Formula & Space group & System & Theory & Remark & Result & observed \\
\hline
amorphous HfAl2O5 & - & interstitial B & HSE & this method missed its lab check; a learned potential made the glass & std. dev. over sites, vertical level vs. VBM, +2 → +3 0.15 eV; std. dev. over sites, vertical level vs. VBM, +2 → +1 0.23 eV; std. dev. over sites, vertical level vs. VBM, +1 → +2 0.60 eV & - \\
Tb-Dy-Ru compound TbDy$_2$Ru & Pnma & - & r²SCAN & - & formation energy from the elements -0.35 eV atom⁻¹ & - \\
purple gold (Al$_{2}$Au) & - & - & r²SCAN & - & V/N 18.1 A^3/atom & volume = 18.00 Å³/atom (diffraction) \\
Na2Ho2B2TeO10 & P21/c & - & r²SCAN & - & m$_{e}$* (DOS) 0.69 mₑ; conduction band effective density of states N$_{c}$ at 300 K 1.4e+19 per cm³; gap to the next-higher conduction band 0.61 eV; effective hole mass 15 mₑ; effective hole mass for density of states calculations 18 mₑ; effective valence band density of states (300 K) 1.9e+21 per cm³ & - \\
TiNb2V2B6 & Cmmm & - & r²SCAN & - & PDOS(E$_{F}$) of titanium 3d orbitals per eV per atom of Ti 0.30; PDOS(E$_{F}$) of niobium 4d orbitals per eV per atom of Nb 0.29; PDOS(E$_{F}$) of vanadium 3d orbitals per eV per atom of V 0.61; PDOS(E$_{F}$) of boron 2p orbitals per eV per atom of B 0.039 & - \\
ZnSO$_{4}$·H$_{2}$O & C2/c, No. 15 & - & r²SCAN & - & number of 2p electrons per oxygen atom in filled states 5.0; band center ε_2p − E$_{VBM}$ of occupied O states -3.45 eV & - \\
Si$_{20}$In$_{13}$Te$_{67}$ glass & - & - & r2SCAN+rVV10 & a learned potential made the glass; its conductivities tend to be high & k$_{min}$(300 K) in the Cahill-Pohl model 0.24 W/m·K; high-temperature limit of the Cahill-Pohl minimum thermal conductivity 0.24 W/m·K; speed of sound (longitudinal) 2.25 km/s; transverse speed of sound 1.23 km/s & - \\
AlCoMg$_{14}$O$_{16}$ & Pmmm, No. 47 & - & r2SCAN+U & - & V$_{zz}$(Co) 8.15 ×10²¹ V/m²; (V$_{xx}$ − V$_{yy}$)/V$_{zz}$ at the Co site 0.56; modulus of the cobalt nuclear quadrupole coupling e²Qq/h 82.7 MHz; max. NQR freq. (Co) 17.2 MHz; V$_{zz}$(Al) -3.80 ×10²¹ V/m²; (V$_{xx}$ − V$_{yy}$)/V$_{zz}$ at the Al site 0.79 & - \\
Zr2MoSi2 & P4/mbm & neutral Mo vacancy, 30-atom cell, from the pure elements & r²SCAN & - & formation energy 2.41 eV & - \\
Ir$_{4}$Ca$_{2}$Ge$_{3}$Sb & P-4m2, No. 115 & - & r²SCAN & - & PDOS(E$_{F}$) of calcium 3d orbitals per eV per atom of Ca 0.37; PDOS(E$_{F}$) of iridium 5d orbitals per eV per atom of Ir 0.47; PDOS(E$_{F}$) of germanium 4s orbitals per eV per atom of Ge 0.048; PDOS(E$_{F}$) of germanium 4p orbitals per eV per atom of Ge 0.31; PDOS(E$_{F}$) of antimony 5s orbitals per eV per atom of Sb 0.033; PDOS(E$_{F}$) of antimony 5p orbitals per eV per atom of Sb 0.47 & - \\
AuRbBrCl$_{2}$ & C2/m, No. 12 & - & r2SCAN+rVV10 & - & formation energy from the elements -1.15 eV atom⁻¹ & - \\
Ga$_{3}$Co$_{4}$Mn & Pmmm, No. 47 & - & r²SCAN & - & second-order elastic constant C$_{11}$ 221 GPa; second-order elastic constant C$_{12}$ 128 GPa; second-order elastic constant C$_{13}$ 139 GPa; second-order elastic constant C$_{22}$ 312 GPa; second-order elastic constant C$_{23}$ 70.4 GPa; second-order elastic constant C$_{33}$ 322 GPa & - \\
Al$_{3}$Pt$_{2}$Nb & P4/mmm, No. 123 & - & r²SCAN & - & formation energy from the elements -0.80 eV atom⁻¹ & - \\
Mn$_{3}$Sb$_{2}$O$_{4}$I$_{4}$ & Cmce, No. 64 & - & r2SCAN+U+rVV10 & - & V$_{zz}$(Sb) -38.4 ×10²¹ V/m²; (V$_{xx}$ − V$_{yy}$)/V$_{zz}$ at the Sb site 0.53; modulus of the antimony nuclear quadrupole coupling e²Qq/h 504 MHz; max. NQR freq. (Sb) 144 MHz & - \\
Mo$_{12}$V$_{6}$Nb & P-1, No. 2 & - & r²SCAN & - & formation energy from the elements -0.11 eV atom⁻¹ & - \\
film of rosiaite-type lead metaantimonate (10-11) on orthorhombic tantalum(V) nitride (001), fit 3 & - & - & r2SCAN+rVV10 & - & work per unit area to separate the interface into two free surfaces 1.55 J/m²; shortest film–substrate distance 1.93 angstrom; interface dipole (ID) 1.00 eV & - \\
crystalline rhodium–hafnium silicate interface, with 4.5 O/nm² at the interface & - & - & r²SCAN & a learned potential made the glass; this method failed its lab check & EWF 5.763 eV & - \\
SrRuSn3 & I4mm & - & PET-OMat-S (machine-learned potential) & doubtful: the cell is unstable against strain in DFT & elastic modulus C$_{44}$ 14.72 GPa; Poisson's ratio (Voigt–Reuss–Hill average) 0.367; longitudinal acoustic velocity (polycrystalline average) 3.488 km/s; S-wave velocity of the polycrystalline material 1.597 km/s; Debye temperature (elastic) 179.3 K & - \\
Sn$_{6}$Co$_{4}$Sc & I-42m, No. 121 & - & r²SCAN & - & g(E$_{F}$) 0.42 per eV per atom & - \\
CsFeCl$_{3}$·2H$_{2}$O & Pcca, No. 54 & - & r2SCAN+U & - & distance to the convex hull 0.0 meV per atom; density ρ 2.96 g/cm3 & - \\
Ni$_{20}$Mg$_{3}$B$_{6}$ & Fm-3m, No. 225 & (110) facet, no spin & r²SCAN & - & surface energy σ 2.39 J/m² & - \\
AgCuSc$_{2}$ & Fm-3m, No. 225 & - & r²SCAN & - & PDOS(E$_{F}$) of scandium 3d orbitals per eV per atom of Sc 0.80; PDOS(E$_{F}$) of copper 3d orbitals per eV per atom of Cu 0.099; PDOS(E$_{F}$) of silver 4d orbitals per eV per atom of Ag 0.062 & - \\
PtCrO2 & R-3m & - & r2SCAN+U & - & largest sphere-integrated spin magnetic moment 2.40 μ_B & - \\
SnInRh$_{4}$Ba$_{2}$ & P-3m1, No. 164 & - & r²SCAN & - & average Bader volume of Ba 29.6 Å3; average Bader volume of Rh 23.9 Å3; average Bader volume of In 23.8 Å3; average Bader volume of Sn 26.0 Å3 & - \\